tetragonal ThP2S6 [No. 84] by r²SCAN+rVV10 => density 3.43 g/cm³, energy above the convex hull of competing phases -29 meV per atom, atomization energy per atom 4.53 eV per atom
orthorhombic IrSbSe [No. 31] by r2SCAN => density 10.39 g/cm³, average nearest-neighbor distance ⟨dNN⟩ 2.551 Å, lattice constant a 3.942 Å, cell parameter along the b axis 5.120 Å, c lattice constant 6.221 Å, average Ir-site bond length (6 nearest neighbors) 2.578 Å; vs measured: IrSbSe (pyrite type, P213): density 11.04 g/cm³ (298 K, ordered, X-ray density)
rhombohedral Al3AuHf2 [No. 166] by vdW-DF-cx => density 10.27 g/cm³, energy above the convex hull of competing phases -22 meV per atom, DOS at the Fermi level 0.81 per eV per atom
orthorhombic SiSnO4 [No. 65] by r2SCAN => density 5.923 g/cm³, average nearest-neighbor distance ⟨dNN⟩ 1.833 Å, lattice constant a 6.251 Å, cell parameter along the b axis 6.422 Å, c lattice constant 2.945 Å, average Si-site bond length (6 nearest neighbors) 1.826 Å
trigonal Cd2MgO3 [No. 164] by r2SCAN => density 6.96 g/cm³, energy above the convex hull of competing phases 55 meV per atom, atomization energy per atom 3.84 eV per atom
monoclinic V2O4F [No. 8] by r²SCAN+U+rVV10 => density 3.56 g/cm³
antimony-selenium glass (22 at.% Sb and 78 at.% Se) by r²SCAN+rVV10 => density 4.80 g/cm³
antiperovskite InY3C by PBEsol => density 5.675 g/cm³, average nearest-neighbor distance ⟨dNN⟩ 2.634 Å, lattice constant a 4.865 Å, average In-site bond length (12 nearest neighbors) 3.440 Å; vs measured: a = 4.902 Å (single crystal, single-crystal diffraction)
hexagonal ZnCd2Cu3 [No. 194] by r2SCAN => density 9.11 g/cm³, energy above the convex hull of competing phases -3 meV per atom, atomization energy per atom 2.60 eV per atom, DOS at the Fermi level 0.25 per eV per atom
rhombohedral CaC2 [No. 166] by r2SCAN => density 2.53 g/cm³, energy above the convex hull of competing phases 403 meV per atom, atomization energy per atom 5.60 eV per atom, DOS at the Fermi level 0.23 per eV per atom; vs measured: CaC2 (C11 tetragonal, I4/mmm): density 2.22 g/cm³
Ge19.5Pb14Al5.4O61.1 glass by r²SCAN+rVV10 (remark: a learned potential made the glass) => density 5.69 g/cm³
La2Sm2CdZnPdPtO12 [P-1] by HSEsol => density 8.37 g/cm³, energy above the convex hull of competing phases 24 meV per atom
orthorhombic Al2OTe2 [No. 44] by HSE06 => density 3.716 g/cm³, average nearest-neighbor distance ⟨dNN⟩ 2.067 Å, lattice constant a 4.179 Å, cell parameter along the b axis 11.44 Å, c lattice constant 6.079 Å, average O-site bond length (2 nearest neighbors) 1.696 Å
orthorhombic ZnRbBr3 [No. 36] by r²SCAN+rVV10 => density 4.04 g/cm³, energy above the convex hull of competing phases 9 meV per atom, atomization energy per atom 2.82 eV per atom
amorphous Al0.6La0.33Mg0.07O1.05N0.28 by r²SCAN+rVV10 (remark: a learned potential made the glass) => density 4.48 g/cm³
Sn27.3In7.3O65.5 glass by r²SCAN+rVV10 (remark: a learned potential made the glass) => density 6.66 g/cm³
cubic Cu3GeH [No. 221] by r²SCAN+rVV10 => density 8.35 g/cm³, energy above the convex hull of competing phases 172 meV per atom, atomization energy per atom 3.59 eV per atom, DOS at the Fermi level 0.22 per eV per atom
monoclinic Zr3Sc3N4 [No. 12] by r2SCAN => density 5.37 g/cm³, energy above the convex hull of competing phases 93 meV per atom, atomization energy per atom 6.47 eV per atom, DOS at the Fermi level 0.46 per eV per atom
rhombohedral Ni9ScU2 [No. 160], no spin by r2SCAN => density 10.99 g/cm³, atomization energy per atom 4.98 eV per atom, DOS at the Fermi level 1.122 per eV per atom
Y19Hf17.5O63.5 glass by r²SCAN+rVV10 (remark: a learned potential made the glass) => density 7.225 g/cm³, modulus of elasticity 118.058 GPa, mean coordination of the cations 6.374, avg. bond length 2.208 Å, energy of formation -3.789 eV per atom
Sm2InTe [Cmcm] by r²SCAN+rVV10 => density 7.52 g/cm³, energy above the convex hull of competing phases -23 meV per atom, DOS at the Fermi level 0.48 per eV per atom
CuZnFe2S4 [I-42m] by r2SCAN => density 4.11 g/cm³, atomization energy per atom 3.93 eV per atom, DOS at the Fermi level 0.626 per eV per atom
tetragonal MoBaS4 [No. 88] by r2SCAN => density 3.49 g/cm³, atomization energy per atom 4.43 eV per atom
orthorhombic NbNaO3 [No. 57] by r2SCAN => density 3.85 g/cm³, energy above the convex hull of competing phases 136 meV per atom, atomization energy per atom 5.81 eV per atom; vs measured: NbNaO3 (orthorhombic, Pbcm): density 4.55 g/cm³